Calculated properties

With r²SCAN, we obtain for InIrS3 (space group Pna21) a volume per atom of 18.3 Å^3/atom. Calculations on AgIO<sub>3</sub> (space group C2, monoclinic) with GGA-PBEsol yield a net spin moment of 0.00 μ_B/atom. With rev-vdW-DF2, we obtain for Sb substituting for Te (next to 3 Mo) in TiMoTe4 (space group P-6m2) (under +1.5% of biaxial strain in the (0001) plane, 25% Sb) a lattice parameter a of 3.691 Å, a c of 13.38 Å, a mean distance between the dopant and its 3 nearest neighbours of 2.756 Å and a volume change per atom of -1.730 %. With GGA-PBE, we obtain for Cu<sub>4</sub>Hf<sub>3</sub>O<sub>8</sub> (space group R-3m, rhombohedral) a net spin moment of 0.00 μ_B/atom. Calculations on KTaN<sub>2</sub> (space group R-3m, rhombohedral) with GGA-PBE yield a net spin moment of 0.00 μ_B/atom. With GGA-PBEsol, we obtain for SrPd<sub>2</sub>Al<sub>2</sub> (space group I4/mmm, tetragonal) (wavelength: 633, thickness: 10) a minimum plasma frequency over polarization directions of 5.59 eV, a reflectivity R(λ = 633 nm) of 79 %, a quasi-static Q<sub>LSPR</sub> (−ε<sub>1</sub>/ε<sub>2</sub>) at 633 nm of 1.96, a lightness in CIE L*a*b* colour space of 87, an a* (redness/greenness) of -4 and a CIELAB yellow-blue coordinate b* of 24. Calculations on a two-dimensional crystal of SnPtS<sub>2</sub>Se<sub>2</sub> (space group C2/m, monoclinic) (number of layers: 2) with vdW-DF2 yield a cleaving energy of 0.32 J m-2. Calculations on TaTi<sub>3</sub>C<sub>4</sub> (space group Pm-3m, cubic) with GGA-PBEsol yield an electronic DOS in a window of about ±0.4 eV centered on the Fermi energy of 0.238 states/eV per atom, a G<sub>VRH</sub> of 209.4 GPa, an E<sub>Hill</sub> of 506.1 GPa, a maximum phonon frequency at Γ (simulation cell) of 657.1 cm^-1, a ΔE<sub>mix</sub> vs. Fm-3m TaC and Fm-3m TiC of -55.92 meV atom⁻¹ and a VRH Poisson's ratio of 0.208. Calculations on Zr<sub>3</sub>Ni<sub>3</sub>Sb<sub>4</sub> (space group I-43d, cubic) with r²SCAN yield a theoretical density of 8.28 g/cm^3, an energy above the lowest-energy combination of other phases of 16 meV atom⁻¹ and a cohesive energy per atom of 4.84 eV/atom. Calculations on the (100) surface of TiRuO4 (space group Cmmm) (6.5 Å film) with GGA-PBEsol yield a work function φ of 5.75 eV. With r²SCAN, we obtain for Sc<sub>2</sub>Ni<sub>2</sub>Sn (space group P4/mbm, tetragonal) a volume per atom of 16.8 Å^3/atom. Measurements on Sc2Ni2Sn (P4/mbm) find a volume of 17.00 Å³/atom (diffraction). Calculations on NiAs-type PdTe ((0001) plane strained biaxially by -0.75%) with GGA-PBEsol yield a volume per atom of 20.9 Å^3/atom. When unstrained PdTe (P63/mmc) is measured, the volume is 21.17 Å³/atom (diffraction). Calculations on hcp Os with r2SCAN+rVV10 yield a C<sub>13</sub> of 250.0 GPa, a C<sub>33</sub> of 894.5 GPa, a C<sub>44</sub> of 274.1 GPa, a VRH Poisson's ratio of 0.240, a polycrystalline P-wave velocity of 6.017 km/s and a polycrystalline transverse sound velocity of 3.518 km/s. Experimentally, it has a C13 of 217.8 GPa (single crystal, 300 K), a C33 of 819.9 GPa (single crystal, 300 K), a C44 of 259.2 GPa (single crystal, 300 K), a Poisson's ratio of 0.25 (hexagonal, 293 K), a longitudinal speed of sound of 5750 m/s (polycrystal, 293 K) and a transverse speed of sound of 3340 m/s (hcp). With r²SCAN, we obtain for NaBaN (space group P4/nmm, tetragonal) a formation energy from the elements of -0.13 eV/atom. With PET-OMAD-S (machine-learned potential), we obtain for TaSi<sub>5</sub>Ge<sub>6</sub> (space group Pmm2, orthorhombic) a G<sub>VRH</sub> of 28.06 GPa, an E<sub>Hill</sub> of 74.98 GPa, a VRH Poisson's ratio of 0.336, a polycrystalline P-wave velocity of 4.874 km/s, a polycrystalline transverse sound velocity of 2.421 km/s and a θ<sub>D</sub> from the mean sound velocity of 289.2 K. With r²SCAN, we obtain for Ag<sub>2</sub>HgI<sub>4</sub> (space group P2<sub>1</sub>/m, monoclinic) a volume per atom of 38.0 Å^3/atom. When Ag2HgI4 (I-4) is measured, the volume is 36.01 Å³/atom (diffraction). Calculations on LaYS3 (space group P3m1) (+1% uniaxial strain along [11-20], other dimensions held) with LDA yield an E<sub>strain</sub> of 0.805 meV atom⁻¹ and a uniaxial stress σ (positive in tension) of 1.085 GPa. Calculations on GaBSb<sub>2</sub> (space group P-4m2, tetragonal) with GGA-PBEsol yield a formation energy from the elements of 0.27 eV/atom. Calculations on SnPbBr4 (space group P2/m) with rev-vdW-DF2 yield a volume per atom of 34.6 Å^3/atom. Calculations on GaIn3As3P at −2% strain with VASP (HSE06, coarse mesh) yield a bimolecular recombination coefficient B of 0.939 10⁻¹⁰ cm³/s, a log₁₀ of the direct h-h-e Auger–Meitner coefficient C<sub>p</sub> of -28.41 cm⁶/s and a height of the lowest X or L valley of 0.419 eV. Calculations on Rb<sub>2</sub>Sn<sub>2</sub>Cl<sub>3</sub>I<sub>3</sub> (space group Pmmm, orthorhombic) with rev-vdW-DF2 (remark: doubtful: the gap is so narrow that the bands may be crossed or inverted) yield a theoretical VBM–CBM gap of 0.12 eV. Calculations on B<sub>2</sub>PN (space group Cm, monoclinic) with GGA-PBE (remark: doubtful) yield an average electron effective mass of 0.43 m_0. Calculations on MoO<sub>3</sub> (space group P1, triclinic) (treated as non-magnetic) with r2SCAN+rVV10 yield a theoretical density of 4.38 g/cm^3 and a cohesive energy per atom of 5.67 eV/atom. When MoO3 (molybdite, orthorhombic, Pnma) is measured, the density is 4.692 g/cm³ (294 K). When MoO3 (rhombic, Pnma) is measured, the cohesive energy is 5.5367 eV per atom (0 K). Calculations on ThZnGa (space group Immm, orthorhombic) with r2SCAN+rVV10 yield a planar-surface α<sub>s</sub> of 44 %, a quasi-static Q<sub>LSPR</sub> (−ε<sub>1</sub>/ε<sub>2</sub>) at 633 nm of 0.00, a reflectivity R(λ = 633 nm) of 55 %, a visible light transmission (VLT) at 10 nm film thickness of 20 % and a 633 nm reflectivity contrast between light polarizations of 7 points. Calculations on LiNbO2 (space group P63/mmc) (at 16 GPa) with GGA-PBEsol (remark: without LO-TO splitting) yield an ω<sub>max</sub>(Γ) of 756 cm^-1. Calculations on CuI-IV with r2SCAN+D4, averaged at 300 K yield a mean hole effective mass m<sub>h</sub>* of 1.43 m_0. Experiment gives CuI (γ, F-43m) a hole mass of 1.4 m_e. With GGA-PBEsol, we obtain for Zr<sub>2</sub>TiCu<sub>3</sub> (space group P6<sub>3</sub>/mmc, hexagonal) a formation energy from the elements of -0.13 eV/atom. With r²SCAN, we obtain for GdCo<sub>2</sub>Be<sub>3</sub> (space group P6/mmm, hexagonal) a theoretical density of 6.81 g/cm^3, an energy above the lowest-energy combination of other phases of 88 meV atom⁻¹, a cohesive energy per atom of 4.23 eV/atom and a N(E<sub>F</sub>) of 0.66 per eV per atom. With GGA-PBEsol, we obtain for ZnHgSe<sub>2</sub> (space group P3m1, trigonal) a G<sub>VRH</sub> of 18.73 GPa, an E<sub>Hill</sub> of 50.53 GPa, a C<sub>11</sub> of 77.07 GPa, a C<sub>12</sub> of 43.99 GPa, a C<sub>13</sub> of 38.94 GPa and a C<sub>33</sub> of 106.2 GPa. With r2SCAN+rVV10, we obtain for TaPb4Se2 (space group P3m1) a net spin moment of 0.00 μ_B/atom. Calculations on Mg2Pt3Ge (space group R-3m) with r²SCAN yield a volume per atom of 16.6 Å^3/atom. Calculations on K<sub>2</sub>BaCu<sub>3</sub>Sb<sub>3</sub> (space group R-3c, rhombohedral) with r2SCAN+rVV10 yield a theoretical density of 4.98 g/cm^3, an energy above the lowest-energy combination of other phases of 83 meV atom⁻¹, a cohesive energy per atom of 3.21 eV/atom and a N(E<sub>F</sub>) of 0.34 per eV per atom.